DFT results

Task: estimate the PBEsol+DMFT result for Ba2MoO4 [I4/mmm, #139].
Answer: calculated band gap 0.00 eV

Task: estimate the MGGAC result for MgCu2O3 [Pmmn, #59] (+4.5% [001]/[010] shear strain).
Answer: calculated band gap 0.00 eV
In experiments on unstrained MgCu2O3 (Pmmn), the band gap is 1.0 eV.

Task: estimate the HSE06+D3 result for C6H6N2O4S [Cc, #9] (under 4.5 GPa).
Answer: calculated band gap 3.51 eV

Q: What does HSE06 give for Fr4Ca3H10 [I4/mmm, #139]?
A: The calculated band gap is 3.76 eV.

Q: What does r2SCAN give for Sr2Pd4In3 [Cmce, #64]?
A: The calculated band gap is 0.00 eV.

Task: estimate the r2SCAN result for RhPt5 [Cmmm, #65].
Answer: calculated band gap 0.00 eV

Task: estimate the HSE06 result for Ge3Te4 [C2/m, #12].
Answer: calculated band gap 0.00 eV

Q: What does r2SCAN give for NbAg2Au8 [C2/m, #12]?
A: The calculated band gap is 0.00 eV.

Q: What does r2SCAN+rVV10 give for La2PdP2 [P63/mmc] (at 1.5 GPa)?
A: The calculated band gap is 0.00 eV.

Q: What does GW (G0W0 from HSE06) give for HgGa2Se3 [Pmma, #51] (start: HSE06)?
A: The calculated band gap is 1.19 eV.

Task: estimate the HSE06 result for Cs2MoS4 [Pnma, #62].
Answer: calculated band gap 2.55 eV

Task: estimate the HSE06 result for SrTl2Sb2 [R-3m].
Answer: calculated band gap 0.00 eV

Task: estimate the GLLB-SC result for BeZnSeTe [Pmm2, #25] (+1.5% strain along the [001] axis, no transverse cell relaxation).
Answer: calculated band gap 2.23 eV

Task: estimate the r2SCAN result for TlPu(SO4)2 [C2/m, #12].
Answer: calculated band gap 1.02 eV

Q: What does HSE06 give for Cu2AlS3 [Cc]?
A: The calculated band gap is 0.00 eV.

Q: What does r2SCAN give for Ca2YSc [P4mm, #99]?
A: The calculated band gap is 0.00 eV.